DFT results

When a 2D slab of Re1 S1 Se3 W1 is calculated with DFT (LDA), the density of states within about 0.4 eV of the Fermi energy is 0.424 states/eV per atom.
We ran vdW-DF3-opt1 on A15 Nb3Pt in Pm-3n and found that its density of states within about 0.4 eV of the Fermi energy is 1.114 states/eV per atom.
We ran HSEsol on Cd1 Se4 Sn3 in P4/mmm, no. 123 and found that its density of states within about 0.4 eV of the Fermi energy is 0.065 states/eV per atom.
We ran hybrid DFT (HSE06) on a Tl_In center (next to 12 In) in Al1 In7 in Fm-3m, no. 225 (1/28 substitution) (remark: doubtful) and found that its density of states within about 0.4 eV of the Fermi energy is 0.539 states/eV per atom.
When a H_O center in rutile VO2 in P42/mnm, no. 136 (1/16 substitution) is calculated with DFT (LDA), the density of states within about 0.4 eV of the Fermi energy is 0.555 states/eV per atom, the spin polarization near the Fermi level is 59.34 %, the total spin moment ms of the cell is 8.863 μB and the maximum atom-resolved spin moment is 1.204 μB.
We ran SCAN on Ge2 Sn3 in C2, no. 5 and found that its density of states within about 0.4 eV of the Fermi energy is 0.103 states/eV per atom.
When Cd1 Ti1 in P4/nmm, no. 129 is calculated with BLYP, the density of states within about 0.4 eV of the Fermi energy is 0.733 states/eV per atom.
When Fe1 Mg2 Rh4 Zr1 in P4/mmm, no. 123 is calculated with DFT (PBEsol), the density of states within about 0.4 eV of the Fermi energy is 0.383 states/eV per atom, the spin polarization near the Fermi level is -8.42 % and the maximum atom-resolved spin moment is 3.147 μB.
When Cu3 O4 Sr1 in Pm-3n, no. 223 is calculated with vdW-DF-cx, the density of states within about 0.4 eV of the Fermi energy is 0.424 states/eV per atom.
We ran DFT (r2SCAN) on Co2 Fe8 Ni5 Pt1 in I-42m, no. 121 (pair in the middle configuration) and found that its density of states within about 0.4 eV of the Fermi energy is 0.731 states/eV per atom, its spin polarization near the Fermi level is -63.24 %, its total spin moment ms of the cell is 60.95 μB, its maximum atom-resolved spin moment is 3.090 μB and its E_int of the pair (< 0 for attraction) is -0.085 eV.
We ran DFT (r2SCAN) on Ag4 Bi1 Ca1 in F-43m, no. 216 and found that its density of states within about 0.4 eV of the Fermi energy is 0.341 states/eV per atom.
We ran LAK on Co1 Nb4 P1 in P4/mcc, no. 124 and found that its density of states within about 0.4 eV of the Fermi energy is 0.746 states/eV per atom.
We ran DFT (r2SCAN) on FePtPd3Ir3 in Pmm2 (spins parallel) and found that its density of states within about 0.4 eV of the Fermi energy is 0.969 states/eV per atom, its spin polarization near the Fermi level is 3.41 % and its maximum atom-resolved spin moment is 3.485 μB.
We ran DFT (r2SCAN) on Ga3 Ta5 in I4/mcm, no. 140 (+0.8% isotropic strain within the (110) plane) and found that its density of states within about 0.4 eV of the Fermi energy is 0.544 states/eV per atom, its strain energy is 2.436 meV/atom and its average of the two in-plane principal stresses (tension taken as positive) is 2.980 GPa.
When Pd12 Ta1 Ti1 V2 in I4/mmm, no. 139 is calculated with DFT (LDA), the density of states within about 0.4 eV of the Fermi energy is 0.778 states/eV per atom and the maximum atom-resolved spin moment is 1.546 μB.
When Cr1 Pt3 in I4/mmm, no. 139 (↑↓↑↓ spin stacking of (110) planes) is calculated with DFT (PBEsol), the density of states within about 0.4 eV of the Fermi energy is 1.142 states/eV per atom, the maximum atom-resolved spin moment is 2.573 μB and the total energy with respect to the ferromagnetically initialized calculation is 14.80 meV per Cr atom. In the lab, Cr1 Pt3 (Pm-3m) shows an ordered moment of 2.88 μB (for Cr, polarized neutron diffraction).